Computed values

Crystal  Symmetry  Case  Method  Mean atomic volume [Å³ per atom]  expt.
tetragonal Al8Zn5  I4/m  -  r²SCAN  15.5  -
cubic IrNb3  Pm-3n  -2.4% biaxial strain in the (111) plane  rMS-RPBEl  16.5  unstrained IrNb3 (Pm-3n): volume 16.92 Å³/atom (diffraction)
CaMgLa2Ga8  P-4m2  1 + 1 superlattice  HSE12  21.2  -
orthorhombic HfNiZr  Ima2  -  r²SCAN  18.0  -